Calculated properties

| Compound | Symmetry | Case | Theory | Remark | Result | lab value |
|---|---|---|---|---|---|---|
| α-Cu₂As₂O₇ | - | - | r²SCAN | - | volume per atom 13 A^3/atom | volume 12.40 Å³/atom (293 K, diffraction) |
| Rb₃Na₂PbF₉ | P3̄m1, #164 | - | HSE06 | - | calculated bandgap 3.4 eV | - |
| BaCuAsS₃ | Pbam, #55 | - | r²SCAN shifted to the HSE06 gap | - | index of refraction along a at a wavelength of 589 nm 2.57; b-axis refractive index at 589 nm 2.63; RI at 589 nm (along c) 2.64 | - |
| LiSbS | P2₁/m, #11 | - | r²SCAN | - | formation energy per atom -0.8 eV per atom | - |
| PdO2 | R-3m | - | r²SCAN+rVV10 | - | EFG V_zz (O) -5.57 ×10²¹ V/m²; O-site field-gradient asymmetry parameter 0.00; O NQCC (absolute value) 3.45 MHz; maximum oxygen nuclear quadrupole resonance (NQR) frequency 1.03 MHz | - |
| SrHfO₃/Ba₀.₅Pb₀.₅Hf₀.₇₅Ti₀.₂₅O₃ interface on YInO₃(001) | - | - | a dielectric-dependent hybrid + SOC | - | valence band discontinuity ΔE_v (positive if higher in SrHfO₃) -1.04 eV; calculated band gap of SrHfO₃ 6.31 eV; calculated band gap of Ba₀.₅Pb₀.₅Hf₀.₇₅Ti₀.₂₅O₃ 3.69 eV | - |
| NiAgSn₂ | P3̄m1, #164 | - | r²SCAN | - | formation energy per atom -0.1 eV per atom | - |
| LuTaO₄(111̄) covered by tetragonal ZrO₂(101) | - | - | r²SCAN+rVV10 with HSE06 band edges | - | valence band discontinuity ΔE_v (positive if higher in ZrO₂) -0.0782 eV; conduction band discontinuity ΔE_c (positive if higher in ZrO₂) -0.0936 eV | - |
| RbAuC₂ | P4/mmm, #123 | - | r²SCAN shifted to the HSE06 gap + SOC | - | calculated offset of the absorption onset above the band gap 0.27 eV; lowest photon energy with direct absorption coefficient α_dir ≥ 10 μm⁻¹ 3.08 eV; 589 nm absorption coefficient due to k-conserving transitions 0.00 per μm; maximum theoretical PV efficiency for a 0.5-micrometer-thick absorber (direct absorption only) 6.0 % | - |
| ZnMnSi₄O₁₀ | P4/ncc, #130 | - | r²SCAN+U | - | net magnetic moment μ 0.0 μ_B/atom | - |
| Sr₃Cu₂Fe₂O₅Se₂ | I4/mmm, #139 | - | PBEsol | - | formation energy per atom -1.7 eV per atom | - |
| MgPb5SSe5 | P2/m | +3% biaxial strain in the (001) plane | r²SCAN | without LO-TO splitting | highest Γ-point phonon frequency 203 cm-1 | - |
| La₂ZnIn₃ | Pmm2, #25 | - | r²SCAN | - | Drude plasma frequency 3.41 eV; rms Fermi velocity ⟨v_F²⟩^(1/2) 4.54 ×10⁵ m/s; product of electrical resistivity ρ and carrier mean free path λ 20.3 ×10⁻¹⁶ Ω m²; lowest plasma frequency ω_p 2.86 eV; maximum plasma energy ħω_p 4.11 eV; ρ_0λ along the best axis 13.3 ×10⁻¹⁶ Ω m² | - |
| B2 ScRu | Pm3̄m, #221 | - | G₀W₀@r²SCAN | - | G0W0 electron lifetime at 2 eV 9.7 fs; electron inelastic mean free path λ at 2 eV in the G0W0 approximation 4.4 nm; electron inelastic mean free path λ at 5 eV in the G0W0 approximation 1.1 nm; quasihole lifetime at 2 eV from one-shot GW 3.1 fs; inelastic scattering length of holes at 2 eV in the G0W0 approximation 0.9 nm | - |
| ordered BeAl₂Ge₀.₅Si₀.₅N₄ | P1, #1 | - | r²SCAN | - | net magnetic moment μ 0.0 μ_B/atom | - |
| BaPdS₂ | Cmcm, #63 | F substituting for S (F_S) | HSE06 | - | (+1/0) donor level above the valence band 0.76 eV; (+1/0) donor level below the conduction band 0.44 eV; (0/−1) acceptor level above the valence band 0.86 eV; (0/−1) acceptor level below the conduction band 0.33 eV | - |
| La₆Zn₅Ge | Cmmm, #65 | - | r²SCAN | - | bandwidth of hyperbolic dispersion 0.00 eV; mean ε2 over 800–2500 nm (interband only, no Drude term) 38 | - |
| Fe₂Ni₅Rh₄ | C2/m, #12 | - | r²SCAN | - | EFG V_zz (Fe) -0.43 ×10²¹ V/m²; Fe-site field-gradient asymmetry parameter 0.97 | - |
| Y₁₇MnGa₅HfO₃₆ | Cm, #8 | - | r²SCAN | the magnetic order is undecided | max. atomic moment 3.77 Bohr magnetons; J_s 0.07 T; energy by which FM order is favored over the best competing order 0.0 meV per magnetic atom | - |
| Gd4MgIr | F-43m | - | r²SCAN | - | Gd-5d N(E_F) per eV per Gd atom 0.70; Gd-4f N(E_F) per eV per Gd atom 0.022; Ir-5d N(E_F) per eV per Ir atom 0.14 | - |
| Y3In5O12 | Ia-3d | - | r²SCAN | - | net magnetic moment μ 0.0 μ_B/atom | - |
| BaPrMn₂O₅ | P4/mmm, #123 | - | r²SCAN+U | - | Drude plasma frequency 2.64 eV; rms Fermi velocity ⟨v_F²⟩^(1/2) 6.64 ×10⁵ m/s; product of electrical resistivity ρ and carrier mean free path λ 46.8 ×10⁻¹⁶ Ω m²; lowest plasma frequency ω_p 0.03 eV; maximum plasma energy ħω_p 3.23 eV; ρ_0λ along the best axis 31.2 ×10⁻¹⁶ Ω m² | - |
| LiGaW₂O₈ | P2/c, #13 | electrons as charge carriers | r²SCAN + SOC | The electrons are so heavy that they may hop rather than move in bands, which the calculation assumes | (S²σ/τ)_max at room temperature 8.2 ×10¹⁰ W/(m K² s); (S²σ/τ)_max at T = 600 K 9.9 ×10¹⁰ W/(m K² s); (S²σ/τ)_max at T = 900 K 9.8 ×10¹⁰ W/(m K² s) | - |
| HfCl3 | P63/mcm | - | r²SCAN+rVV10 | - | NN Hf–Cl separation 2.52 angstrom | - |
| Y₃Ni₄P₄ | Immm, #71 | - | r²SCAN | - | D(E_F) 0.39 per eV per atom | - |
| ZnGaAlS₄ | I4̄, #82 | - | r²SCAN | - | C16 1.2 GPa | - |
| AuF | P2₁/m, #11 | at 600 kelvin | r²SCAN+rVV10 | - | median mean free path (MFP) of heat-conducting phonons 11 nm; median group velocity of heat-carrying phonons 2.0 km s⁻¹; median phonon scattering time for heat-carrying modes 4.8 ps | - |
| α-quartz SiO₂ | - | Al substituting for Si (Al_Si) | r²SCAN with HSE06 band edges | further charges may be stable | ZPL of the conduction-band-to-defect transition (initial charge state 0) 5.23 eV; lattice relaxation energy for electron capture by the 0 charge state 1.41 eV; mean energy of the phonons coupled to electron capture by a center of charge 0 90 meV; lower bound on the HR factor for electron capture at charge 0 15.7; classical barrier for nonradiative electron capture in the 0 charge state 2.57 eV; luminescence peak if a centre of charge 0 captures an electron radiatively 3.81 eV | - |
| Rb₂PbO₃ | Cmc2₁, #36 | - | r²SCAN | - | static ε_r 10 | - |
| BiInSb₂Te₆ | Imm2, #44 | - | r²SCAN | - | volume per atom 32 A^3/atom | - |
| BaAgTaS₄ | P2₁/m, #11 | - | r²SCAN+rVV10 | - | calculated smallest direct band-gap energy E_g,dir 2.51 eV; calculated band gap with SOC 2.30 eV | - |
| ordered ScAs₀.₂P₀.₈ | I4/m, #87 | - | r²SCAN | - | calculated bandgap 0.0 eV | - |